G0W0+BSE run on Ag2CO3 (P21/m) finished: binding energy of the lowest zero-momentum exciton = 0.571 eV, refractive index n at 589 nm with electron-hole interaction = 1.987
HSE06+BSE run on MgTeMoO6 (P21212, No. 18), +3% biaxial strain in the (001) plane finished: binding energy of the lowest zero-momentum exciton = 0.879 eV, excitation energy of the lowest-lying bright excitonic state = 3.543 eV, refractive index n at 589 nm with electron-hole interaction = 2.305
HSE06+BSE run on NaAlSiO4 (C2, No. 5) finished: binding energy of the lowest zero-momentum exciton = 1.064 eV, refractive index n at 589 nm with electron-hole interaction = 1.595; vs observed: NaAlSiO4 (high carnegieite, cubic): refractive index 1.51 (at 589 nm, high-temperature form)
HSE06+BSE run on Li2O (Pnma, No. 62), +0.8% uniaxial strain along [100] finished: binding energy of the lowest zero-momentum exciton = 0.927 eV, excitation energy of the lowest-lying bright excitonic state = 6.615 eV, refractive index n at 589 nm with electron-hole interaction = 1.796; vs observed: unstrained Li2O (Fm-3m): refractive index 1.644 (at 589.3 nm, 293 K)
HSE06+BSE run on fluorite-type SrCl2 (Fm-3m) finished: binding energy of the lowest zero-momentum exciton = 0.775 eV, refractive index n at 589 nm with electron-hole interaction = 1.862; vs observed: refractive index 1.65 (at 589 nm)
G0W0+BSE run on CsBrF2 (Pnnm, No. 58), +1.5% biaxial strain in the (010) plane finished: binding energy of the lowest zero-momentum exciton = 3.922 eV, excitation energy of the lowest-lying bright excitonic state = 6.153 eV, refractive index n at 589 nm with electron-hole interaction = 1.510
HSE06+BSE run on Rb2PN5 (Fmmm, No. 69) finished: binding energy of the lowest zero-momentum exciton = 2.498 eV
HSE06+BSE run on TiO2 (Cmc21, No. 36) finished: binding energy of the lowest zero-momentum exciton = 1.217 eV, excitation energy of the lowest-lying bright excitonic state = 3.773 eV, refractive index n at 589 nm with electron-hole interaction = 1.918; vs observed: TiO2 (anatase, I41/amd): refractive index 2.554 (at 589 nm); TiO2 (rutile, P42/mnm): exciton binding energy 4 meV
HSE06+BSE run on hafnon (HfSiO4), +1% uniaxial strain along [001] finished: binding energy of the lowest zero-momentum exciton = 1.008 eV, excitation energy of the lowest-lying bright excitonic state = 6.600 eV, refractive index n at 589 nm with electron-hole interaction = 2.015
HSE06+BSE run on Sn3AsO4F3 (R3) finished: binding energy of the lowest zero-momentum exciton = 0.860 eV, excitation energy of the lowest-lying bright excitonic state = 3.862 eV, refractive index n at 589 nm with electron-hole interaction = 2.102
G0W0+BSE run on Bi2SiN2O2 (P-3m1, No. 164) finished: binding energy of the lowest zero-momentum exciton = 0.286 eV
G0W0+BSE run on HfGeO4 (I-4m2, No. 119), on the lattice of TiGeO4 finished: binding energy of the lowest zero-momentum exciton = 0.829 eV, excitation energy of the lowest-lying bright excitonic state = 6.052 eV, refractive index n at 589 nm with electron-hole interaction = 1.935
HSE06+BSE run on Mg3CdO4 (Pmm2), on the lattice of Mg3ZnO4 finished: binding energy of the lowest zero-momentum exciton = 0.534 eV, excitation energy of the lowest-lying bright excitonic state = 3.505 eV, refractive index n at 589 nm with electron-hole interaction = 1.884
G0W0+BSE run on COS (R3m, No. 160) finished: binding energy of the lowest zero-momentum exciton = 4.194 eV, excitation energy of the lowest-lying bright excitonic state = 7.575 eV, refractive index n at 589 nm with electron-hole interaction = 1.580; vs observed: COS (R3m): refractive index 1.574 (film, at 670 nm, 50 K, two-angle laser interferometry)
HSE06+BSE run on KBaSeCl (P4/mmm, No. 123) finished: binding energy of the lowest zero-momentum exciton = 0.652 eV, excitation energy of the lowest-lying bright excitonic state = 2.603 eV
HSE06+BSE run on C2H6Zn (P21/c) finished: binding energy of the lowest zero-momentum exciton = 1.455 eV, excitation energy of the lowest-lying bright excitonic state = 4.653 eV, refractive index n at 589 nm with electron-hole interaction = 1.859
HSE06+BSE run on Sc2Si2O7 (P21/c) finished: binding energy of the lowest zero-momentum exciton = 1.234 eV, excitation energy of the lowest-lying bright excitonic state = 5.624 eV, refractive index n at 589 nm with electron-hole interaction = 1.888; vs observed: Sc2Si2O7 (thortveitite, C2/m): refractive index 1.756 (single crystal, at 589 nm, least principal value)
G0W0+BSE run on Cl (Cmce, No. 64) finished: binding energy of the lowest zero-momentum exciton = 3.388 eV, excitation energy of the lowest-lying bright excitonic state = 5.967 eV, refractive index n at 589 nm with electron-hole interaction = 1.610
G0W0+BSE run on CsScCdI6 (P312, No. 149) finished: binding energy of the lowest zero-momentum exciton = 1.016 eV, excitation energy of the lowest-lying bright excitonic state = 3.365 eV, refractive index n at 589 nm with electron-hole interaction = 1.991
HSE06+BSE run on TaNbO5 (Cm, No. 8), +4.5% shear strain between [001] and [010] finished: binding energy of the lowest zero-momentum exciton = 0.690 eV, excitation energy of the lowest-lying bright excitonic state = 3.798 eV, refractive index n at 589 nm with electron-hole interaction = 2.132
HSE06+BSE run on AlPO2S2 (P1, No. 1) finished: binding energy of the lowest zero-momentum exciton = 1.391 eV, refractive index n at 589 nm with electron-hole interaction = 1.976
HSE06+BSE run on ScAl2Ga2N5 (I-4m2), +1% biaxial strain in the (001) plane finished: binding energy of the lowest zero-momentum exciton = 0.296 eV, refractive index n at 589 nm with electron-hole interaction = 2.347
HSE06+BSE run on ZnCuMo2O8 (P-1, No. 2), at 16 GPa finished: binding energy of the lowest zero-momentum exciton = 2.197 eV
HSE06+BSE run on BaMgS2O8 (R-3, No. 148), +2.4% biaxial strain in the (10-10) plane finished: binding energy of the lowest zero-momentum exciton = 1.144 eV, excitation energy of the lowest-lying bright excitonic state = 6.854 eV, refractive index n at 589 nm with electron-hole interaction = 1.699
HSE06+BSE run on wurtzite-derived Mg2PN3, -2% biaxial strain in the (100) plane finished: binding energy of the lowest zero-momentum exciton = 0.574 eV, refractive index n at 589 nm with electron-hole interaction = 2.149
HSE06+BSE run on KSc2NbO6 (R3, No. 146) finished: binding energy of the lowest zero-momentum exciton = 0.902 eV, excitation energy of the lowest-lying bright excitonic state = 4.285 eV, refractive index n at 589 nm with electron-hole interaction = 2.200
HSE06+BSE run on RbLi2F3 (Immm), on the lattice of KLi2F3 finished: binding energy of the lowest zero-momentum exciton = 1.528 eV, excitation energy of the lowest-lying bright excitonic state = 8.368 eV, refractive index n at 589 nm with electron-hole interaction = 1.528
HSE06+BSE run on Na2TlNbO4 (I-42m), -3% biaxial strain in the (001) plane finished: binding energy of the lowest zero-momentum exciton = 0.566 eV, excitation energy of the lowest-lying bright excitonic state = 3.973 eV, refractive index n at 589 nm with electron-hole interaction = 2.191
HSE06+BSE run on ZnTa2O6 (C2, No. 5), +2.4% biaxial strain in the (001) plane finished: binding energy of the lowest zero-momentum exciton = 0.895 eV, excitation energy of the lowest-lying bright excitonic state = 5.000 eV, refractive index n at 589 nm with electron-hole interaction = 2.170
HSE06+BSE run on RhTeCl (C2/m, No. 12), freestanding sheet, 1 layer finished: binding energy of the lowest zero-momentum exciton = 0.795 eV, excitation energy of the lowest-lying bright excitonic state = 1.760 eV
HSE06+BSE run on CaAsS3 (R-3, No. 148) finished: binding energy of the lowest zero-momentum exciton = 0.653 eV, excitation energy of the lowest-lying bright excitonic state = 2.722 eV
HSE06+BSE run on CFN (Pmmn, No. 59) finished: binding energy of the lowest zero-momentum exciton = 3.476 eV, excitation energy of the lowest-lying bright excitonic state = 4.086 eV, refractive index n at 589 nm with electron-hole interaction = 1.524